First-principles data

LaIrGe₃ in I4mm by r2SCAN meta-GGA → net magnetization 0.00 μB/atom
ordered Si₀.₅Ge₀.₅ in P3̄m1 by GGA-PBE → G_H 53.91 GPa, isotropic Young's modulus in the Voigt–Reuss–Hill (VRH) scheme 130.1 GPa, elastic constant C11 154.5 GPa, elastic constant C12 40.34 GPa, elastic constant C13 25.03 GPa, elastic constant C33 175.1 GPa
tin diselenide, free-standing 2D crystal, bilayer, 0° twist, Se over deeper-lying Se by rev-vdW-DF2 → computed min. direct gap 0.851 eV
1T-zirconium ditelluride in P3̄m1 by r2SCAN, for the best-conducting or the mean polarisation → ħω at interband Im ε = 1 (best-conducting or mean polarization) 0.62 eV
Lu₂In₃Sn₃ in R3̄m by r2SCAN+rVV10, for the best-conducting or the mean polarisation → energy of the lowest-lying plasmon mode for the most conducting or the mean polarization 13.35 eV
ordered Ge₀.₃Si₀.₇ in Imm2, biaxially strained by +3% in the (001) plane, cell otherwise fixed by r2SCAN meta-GGA → harmonic mean of the directional hole effective masses 0.162 mₑ, strain energy per atom 23.29 meV atom⁻¹, mean in-plane stress σ_∥ (positive = tensile) 5.584 GPa
BiTe₂O₅Br in P4/mmm by HSE06 hybrid DFT → computed bandgap 1.63 eV
Ti₃Cu₂Si₃ in Cmcm by GGA-PBE → computed bandgap 0.00 eV
Sr2H3I in P-3m1, (11-20) surface, 6.4 Å film by r2SCAN meta-GGA (remark: doubtful: it includes the strain energy of another functional's geometry) → surface energy σ 0.48 J m⁻²
Cs3CuCoO5 in P-1 by r2SCAN meta-GGA → theoretical density 4.52 g cm⁻³, cohesive energy E_c 3.75 eV/atom
Ag₃Hg₂GaO₂ in P3̄m1 by anisotropic Eliashberg theory in PBEsol → superconducting critical temperature T_c (anisotropic Migdal–Eliashberg) 0.0 K
Ba₂(SeO₃)(SeO₄) in Pm by r2SCANh → computed bandgap 5.03 eV
tetragonal thallium monosulfide in I4/mcm, in the unit cell of TlSe by SCAN → computed min. direct gap 1.202 eV; vs measured: TlS (TlS II, α-NaFeO2 type, R-3m): optical gap 1.0 eV (298 K, high-pressure phase retained at ambient pressure, uncertainty 0.1 eV, optical absorption)
cobalt(III) phosphate in Cc by r2SCAN+U → volume increase of the Li-filled structure relative to the unfilled host -9.6 %, average Li insertion potential vs. Li metal 4.60 V, avg. E_bind of interstitial Li 4.60 eV/atom, energy of the Li-filled structure relative to competing phases 6 meV atom⁻¹, average Li insertion potential 4.60 V
potassium fluoride in Fm3̄m, 15 GPa by PET-OMAD-S (machine-learned potential) (remark: without LO-TO splitting) → top zone-centre optical mode 309 cm^-1; vs measured: KF (Fm-3m) at ambient pressure: highest zone-centre phonon 185.8 cm⁻¹
KO3Cl phase II in R3m by MACE-MPA-0+D3(BJ) (machine-learned potential) → E_form -1.02 eV/atom; vs measured: KO3Cl (P21/m): formation enthalpy -391 kJ/mol (298 K)